First-principles data

We ran r²SCAN+rVV10 shifted to the HSE06 gap on triclinic NaCmCl₄ (P1̄, No. 2) and found that its energy at which direct absorption first reaches 1 per micrometre is 5.97 eV, its calculated energy difference ΔE (absorption onset minus band gap) is 0.13 eV, its energy at which direct absorption first reaches 10 per micrometre is 6.21 eV, its direct contribution to the absorption coefficient at 589 nm is 0.00 per μm and its η_max of an ideal 0.5 μm thick solar cell (direct transitions only) is 0.0 %.

We ran r2SCAN meta-GGA on anti-CdI2-type dititanium monoxide (P3̄m1, No. 164) (-3% axial strain in the [11̄00] direction) and found that its average DOS within approximately ±0.2 eV of the Fermi level is 0.337 states/eV per atom, its mean Fermi velocity ⟨vF⟩ is 4.030 10⁵ m/s, its elastic strain energy is 10.58 meV/atom and its uniaxial stress (tension positive) is -8.848 GPa.

When tetragonal Zn₅SSe₄ (I4̄, No. 82) is calculated with HISS, the calculated bandgap is 3.04 eV. Experimentally, ZnS0.2Se0.8 (P63mc) has a band gap of 2.84 eV (nanostructure, UV-vis absorption edge).

When ZrVC (I-42d) is calculated with PET-MAD-S 1.6 (machine-learned potential) (remark: doubtful: the cell is unstable against strain in DFT), the G_VRH is 88.71 GPa, the E_Hill is 227.9 GPa, the elastic stiffness c11 is 357.7 GPa, the elastic stiffness c12 is 65.28 GPa, the elastic stiffness c13 is 106.6 GPa and the elastic stiffness c33 is 316.3 GPa.

We ran r²SCAN+rVV10 on orthorhombic K₄ZnBi₂ (C222₁, No. 20) and found that its minimum Zn–Bi interatomic distance is 2.55 Å, its minimum K–Bi interatomic distance is 3.49 Å and its minimum K–Zn interatomic distance is 3.52 Å.

We ran DFT (PBEsol) on orthorhombic Ni₂Pt₇ (Fmmm, No. 69) and found that its average DOS within approximately ±0.2 eV of the Fermi level is 1.584 states/eV per atom, its spin polarization P close to the Fermi level is -38.07 %, its G_VRH is 90.98 GPa, its E_Hill is 245.4 GPa, its largest local spin magnetic moment μ_spin is 0.765 μB and its Poisson's ratio (Voigt–Reuss–Hill average) is 0.349.

We ran r2SCAN meta-GGA on orthorhombic AgPS (Pnma, No. 62) and found that its calculated direct band gap is 0.49 eV.

When trigonal TlNiCoCl₆ (P312, No. 149) is calculated with r²SCAN+U+rVV10, the minimum Co–Cl interatomic distance is 2.28 Å, the minimum Ni–Cl interatomic distance is 2.39 Å and the minimum Tl–Cl interatomic distance is 3.12 Å.

We ran DD-RSH-CAM on Si on Ga's site in InGaAlSb3 (Imm2) and found that its (0/+) CTL above the VBM is 1.04 eV and its donor ionization energy (0/+) is 0.00 eV.

When In6WO12 (R-3) is calculated with r2SCAN meta-GGA, the static dielectric constant ε0 is 35.8.

When tetragonal CoMnTe₂ (P4̄m2, No. 115) is calculated with r²SCAN+rVV10, the net magnetic moment μ is 0.00 μB per atom.

When La2HgS4 (C2/m) is calculated with HSE06 hybrid DFT, the calculated bandgap is 3.12 eV.